First-principles data

| compound | symmetry | case | experiment | method | remark | calculated E_g [eV] |
|---|---|---|---|---|---|---|
| La2Pt15Ag2 | #166 | - | - | r²SCAN | - | 0.00 |
| Rb(O2)3 | #15 | - | - | TASK | - | 0.19 |
| YbFe3NiSb12 | #148 | - | - | r²SCAN | - | 0.00 |
| Sr2HgP2 | #139 | - | - | SOGGA | doubtful: the gap is so narrow that the bands may be crossed or inverted | 0.06 |
| HfSc3Ta4Ga4 | #107 | - | - | WC | - | 0.00 |
| LiAgBr3 | #9 | - | - | HSE06 | - | 0.00 |
| ordered BCl1.5I1.5 | #174 | at 1 GPa | - | evGW0@PBEsol | - | 4.77 |
| C12H25Cl3CuN4 | R3 | - | - | HSE06 | - | 3.01 |
| Zr2As | I4/mmm | +1% uniaxial strain along [001] | - | PBEsol | - | 0.00 |
| Ba2Ca2P2O | #139 | on the lattice of Ba2Ca2As2O | - | HSE06 | - | 1.32 |
| CaGeSe2 | #26 | - | - | HSE06 | - | 0.97 |
| C12H14Br2N2PdS | P-1 | - | - | HSE06 | - | 3.64 |
| PtMo2Se2Te4 | P-6m2 | -2% biaxial strain in the (0001) plane | - | HSE06 | - | 0.00 |
| BaB6 | #221 | - | - | HSE06 | - | 0.36 |
| Li2W2O7 | P-1 | - | band gap 4.03 eV (powder, UV-Vis diffuse reflectance) | HSE06 | - | 5.13 |
| Tb4MgAs4Te | #82 | - | - | r²SCAN | 4f levels left out | 0.00 |